{"formula": "rhombohedral Ge5Se6", "sg": "No. 166", "xc": "r²SCAN+D4", "volume [Å³/atom]": 22.6}
{"formula": "Y2Au4Zn5", "sg": "Fmmm", "xc": "DFT (r2SCAN)", "field gradient Vzz (Y) [×10²¹ V/m²]": 11.8, "field gradient's asymmetry (Y)": 0.08}
{"formula": "h-BN", "sg": "P63/mmc", "case": "Sb on B's site", "xc": "DD-RSH-CAM", "zero phonon line (electron capture at charge +1) [eV]": 5.38, "relaxation energy (electron capture at charge +1) [eV]": 0.86, "mean phonon energy (electron capture at charge +1) [meV]": 88, "lower bound on the Huang Rhys factor (electron capture at charge +1)": 9.8, "classical barrier to nonradiative capture (electron capture at charge +1) [eV]": 5.91, "emission peak if radiative (electron capture at charge +1) [eV]": 4.52}
{"formula": "La2MgNi4As3", "sg": "P-4m2", "xc": "DFT (r2SCAN)", "colour CIELAB (L*)": 74, "colour CIELAB (a*)": -2, "colour CIELAB (b*)": 3, "colour CIELAB (C*)": 3}
{"formula": "cubic CdS", "sg": "No. 216", "xc": "r²SCAN+rVV10", "volume [Å³/atom]": 25.0, "experiment": "volume = 24.81 Å³/atom (diffraction)"}
{"formula": "monoclinic Ba2(C2HO4)2(C2O4)·2H2O", "sg": "No. 14", "xc": "r²SCAN+rVV10", "energy above hull [meV/atom]": 54, "cohesive energy [eV/atom]": 5.29, "density [g/cm³]": 2.90}
{"formula": "rhombohedral CuFe3NbHf", "sg": "No. 160", "case": "double counting: fixed, bands: r2scan, kelvin: 600", "xc": "r²SCAN+DMFT at 600 K with a fixed double counting", "magnetic ions' share of the states at the poorer edge of the gap by DMFT, taken as 0 if there is no gap or a wide band sets it [%]": 0.00}
{"formula": "BaZnOPo", "sg": "P63mc", "xc": "PET-MAD-S 1.6 (machine-learned potential)", "elastic constant C44 [GPa]": 22.90, "Poisson's ratio (Hill average)": 0.279, "longitudinal speed of sound in a polycrystal [km/s]": 3.461, "transverse speed of sound in a polycrystal [km/s]": 1.915, "elastic Debye temperature [K]": 212.8}
{"formula": "tetragonal SnCd2GeP4", "sg": "No. 82", "case": "(100) plane strained biaxially by +2.4%", "xc": "DD-RSH-CAM+SOC", "calculated smallest direct gap [eV]": 1.128}
{"formula": "orthorhombic Pd3BiO6", "sg": "No. 65", "xc": "DFT (r2SCAN)", "nearest neighbours (Pd–O) [Å]": 1.99, "nearest neighbours (Bi–O) [Å]": 2.38}
{"formula": "rhombohedral InScSe2", "sg": "No. 160", "case": "native selenium interstitial, in the growth regime where the defect forms most readily", "xc": "r²SCAN+rVV10 with HSE06 band edges", "remark": "further charges may be stable", "formation energy with Fermi level in mid gap [eV]": 1.40}
{"formula": "InAlBAs3", "sg": "Pmn21", "xc": "DFT (PBEsol)", "lowest optical phonon at the zone centre (negative if imaginary) [cm⁻¹]": 44.25, "mean lattice thermal conductivity at 300 K [W/(m K)]": 13.44, "mean lattice thermal conductivity at 300 K with a single isotope of each element [W/(m K)]": 13.52}
{"formula": "monoclinic BaTeO3", "sg": "No. 14", "xc": "hybrid DFT (HSE06)", "calculated band gap [eV]": 5.08, "experiment": "band gap = 4.2 eV (powder, diffuse reflectance)"}
{"formula": "Fddd TiSi2(001) on F-43m InP(110)", "xc": "r²SCAN+rVV10", "remark": "this method failed a lab check: work of separation", "work of separation [J/m²]": 1.45}
{"formula": "hexagonal Sc5Ge3", "sg": "No. 193", "case": "neutral vacant germanium site, under germanium-rich conditions", "xc": "DFT (r2SCAN)", "formation energy [eV]": 3.66}
{"formula": "trigonal Mn2NiO8", "sg": "No. 147", "xc": "r²SCAN+U+rVV10", "layer net moment [μB per formula unit]": 2, "layer thickness between outermost nuclei [Å]": 6.56, "layer strain when freed [%]": -0.5, "layer spacing in the crystal [Å]": 6.79, "shortest contact between layers [Å]": 2.86}